First-principles data

According to DFT (r2SCAN), GaTiTaO6 (#102) has a theoretical band-gap energy of 2.32 eV. At the BEEF-vdW level, La2TaN3O (#71) shows a hole effective mass m_h* harmonically averaged over directions of 0.417 m₀. According to r2SCAN+U, MnOF (#6) has a transport spin polarisation of 100 %. According to hybrid DFT (HSE06), SrCu2SiSe2Te2 (C2) (on the lattice of BaCu2SiSe2Te2) has a lowest q = 0 optical phonon frequency ν_opt (minus sign if imaginary) of 44.16 1/cm. According to HSE06 + SOC, n-type conduction in Ba3AlSb3 (#64) has a S at carrier concentration 1e+18 cm⁻³ and T = 300 K of -416 uV/K, a S at carrier concentration 1e+19 cm⁻³ and T = 300 K of -225 uV/K and a S at carrier concentration 1e+20 cm⁻³ and T = 300 K of -81 uV/K. According to DFT (r2SCAN), the (100) facet of Ti5Mn4Fe (#123) (outermost layer 5 Ti, subsurface Mn4Fe) has a work function φ of 3.60 eV. According to DFT (r2SCAN), CaSe2 (#140) has an energy above the ground-state hull of 59 meV atom⁻¹, an atomisation energy per atom of 3.87 eV atom⁻¹ and a ρ of 4.46 g/cm^3. Experimentally, Ba2ZnTeO6 (12-layer polytype, R-3m) has a band gap of 3.52 eV (powder, UV-visible absorption). At the DD-r2SCANH with spin-orbit coupling level, Ba2ZnTeO6 (#225) shows a theoretical band-gap energy of 3.64 eV. According to DFT (r2SCAN), BaCaMgSbAs (#36) (remark: signs depend on the cell's orientation) has a second-order non-linear optical coefficient d31 of -15.7 pm/V, a second-order non-linear optical coefficient d33 of -14.7 pm/V and a second-order non-linear optical coefficient d32 of -0.69 pm/V. At the DFT (r2SCAN) level, Ta4Nb4Rh (#139) shows a D(E_F) with spin-orbit interaction of 0.87 per eV per atom and a cohesive energy with SOC of 6.94 eV atom⁻¹. According to r2SCAN+rVV10 and r2SCAN, Se2S (#5) has an elastic stiffness C44 of 16.4 GPa, an elastic stiffness C55 of 20.6 GPa, an elastic stiffness C66 of 5.2 GPa, an elastic stiffness C15 of -9.9 GPa, an elastic stiffness C25 of 7.4 GPa and an elastic stiffness C35 of 0.6 GPa. According to DFT (r2SCAN), the (01-18) facet of calcium selenide (CaSe) (#166) has a surface energy of 0.67 J/m^2. According to r2SCAN+rVV10 shifted to the HSE06 gap, KLiZrCl6 (#163) has a long-wavelength limit of the optical refractive index n_∞ of 1.74, a clamped-ion dielectric permittivity ε(∞) of 3.02, an index of refraction at 589 nm of 1.77, a double refraction at long wavelengths of 0.005, a birefringence (λ = 589 nm) of 0.006 and an Abbe number of 28. According to DFT (r2SCAN), VNiGe (#11) has a mean Bader charge on vanadium atoms of 1.08 e, a mean Bader charge on nickel atoms of -0.41 e and a mean Bader charge on germanium atoms of -0.68 e. At the DFT (r2SCAN) level, VMn3Co4 (#139) shows a magnitude of the Co quadrupole coupling constant of 22.0 MHz and a highest NQR transition frequency for Co of 4.54 MHz. At the DFT (r2SCAN) level, Zr5Cu3 (#123) shows an atomic volume of 18.8 Å³/atom. At the DFT (r2SCAN) level, LaFeCoB2 (#119) shows a Fermi-level DOS projected onto La 5d orbitals (per eV per La atom) of 0.34, a Fermi-level DOS projected onto La 4f orbitals (per eV per La atom) of 0.045, a Fermi-level DOS projected onto Fe 3d orbitals (per eV per Fe atom) of 0.51, a Fermi-level DOS projected onto Co 3d orbitals (per eV per Co atom) of 0.37 and a Fermi-level DOS projected onto B 2p orbitals (per eV per B atom) of 0.10. At the r2SCAN+rVV10 level, Ba6In2OF (#225) shows a plasma frequency of 2.24 eV, an RMS Fermi velocity of 2.58 ×10⁵ m/s and a product of resistivity and mean free path of 27.3 ×10⁻¹⁶ Ω m². At the r2SCAN + SOC level, electrons in KBe2(BO3)F2 (R-3c) shows a S at carrier concentration 1e+18 cm⁻³ and T = 600 K of -516 uV/K, a S at carrier concentration 1e+19 cm⁻³ and T = 600 K of -320 uV/K and a S at carrier concentration 1e+20 cm⁻³ and T = 600 K of -142 uV/K. According to DFT (r2SCAN), Sr2NiIr3Ge4 (P-4m2) has a modulus of rigidity (G) of 33.0 GPa, a Young's modulus (Y) of 91.0 GPa, a Poisson ratio of 0.38, a ρ of 9.83 g/cm^3 and an inverse volume compressibility of 125 GPa. At the DFT (r2SCAN) level, Ta4GeB2As (#187) shows a g(E_F) of 0.43 per eV per atom. At the DFT (r2SCAN) level, amorphous Co60Fe29P11 (remark: a learned potential made the glass) shows a mass density of 8.06 g/cm^3. According to r2SCAN+rVV10, La6AuAs5 (C2/m) has an elastic stiffness C44 of 49.7 GPa, an elastic stiffness C55 of 49.8 GPa, an elastic stiffness C66 of 35.5 GPa, an elastic stiffness C15 of -18.3 GPa, an elastic stiffness C25 of 19.1 GPa and an elastic stiffness C35 of 0.3 GPa. According to r2SCAN+U, Na3WF7 (#8) has an electron effective mass of 7.10 m₀.